Computed values

r²SCAN shifted to the HSE06 gap predicts that Cd6SnO8 (space group Fm-3m) has a RI (long-wavelength limit) of 2.11, a high-frequency dielectric constant of 4.46, a refractive index at 589 nm of 2.22, an E_onset (direct absorption, α = 1/μm) of 2.88 eV, a calculated offset of the absorption onset above the band gap of 1.44 eV and an E_onset (direct absorption, α = 10/μm) of 3.34 eV. DFT (r2SCAN) gives BaPdIn2Si (space group I4mm) a ΔHf of -0.59 eV/atom. HSE06+D3 predicts that triclinic rubrene (C42H28) (remark: doubtful) has an electron effective mass m* of 4.76 mₑ. a Pourbaix diagram (r²SCAN+rVV10, with tabulated energies of ions and oxides) predicts that Rb4PbSnGe2 (space group I-4) (pH: 7) has a ΔG_pbx (pH 7, 1.23 V) of 4.06 eV/atom, a dissolved plus gaseous atom fraction on an O- and H-free basis (pH = 7, E = 1.23 V) of 62 % and a V(O-containing solid products)/V(parent) at pH 7, E = 1.23 V of 0.3. DFT (r2SCAN) gives Rh5In7 (space group I4mm) a 450 nm reflectance of 47 %, a 550 nm reflectance of 57 %, a 633 nm reflectance of 60 % and a 650 nm reflectance of 61 %. DFT (r2SCAN) gives PtZn7Ni (space group Fmm2) an electronic DOS in a window of about ±0.2 eV centered on the Fermi energy of 0.302 states/eV per atom, a G_VRH of 38.61 GPa, an aggregate Young's modulus Y (VRH) of 105.0 GPa, a νH of 0.359, a longitudinal sound velocity vl (polycrystalline) of 4.255 km/s and a polycrystalline transverse sound velocity of 1.994 km/s. DFT (r2SCAN) gives Ti2Ta5 (space group I4/mmm) a mean Bader charge on titanium atoms of 0.66 e and a mean Bader charge on tantalum atoms of -0.27 e. DFT (r2SCAN) predicts that the (103) surface of SrMgZnGe2 (space group I-4m2) (ending in Mg over Ge) has a work function of 3.53 eV. DFT (r2SCAN) gives BaRhPdIn2 (space group P4/nmm) a real part of the dielectric constant at a wavelength of 633 nm of -8.9 and an ε″(633 nm) of 16. r²SCAN+rVV10 with HSE06 band edges predicts that a substitutional potassium impurity at the barium site in BaCa5Te6 (space group C2/m) has an E(0/-1) - E_VBM of 0.05 eV and an E_CBM - E(0/-1) of 2.21 eV. DFT-LDA gives InBi2 (space group P6/mmm) a calculated energy gap of 0.00 eV. r²SCAN+SOC predicts that BaCrF4 (space group I4/mcm) has an orbital magnetic moment of chromium with spins along the a axis of -0.022 μ_B.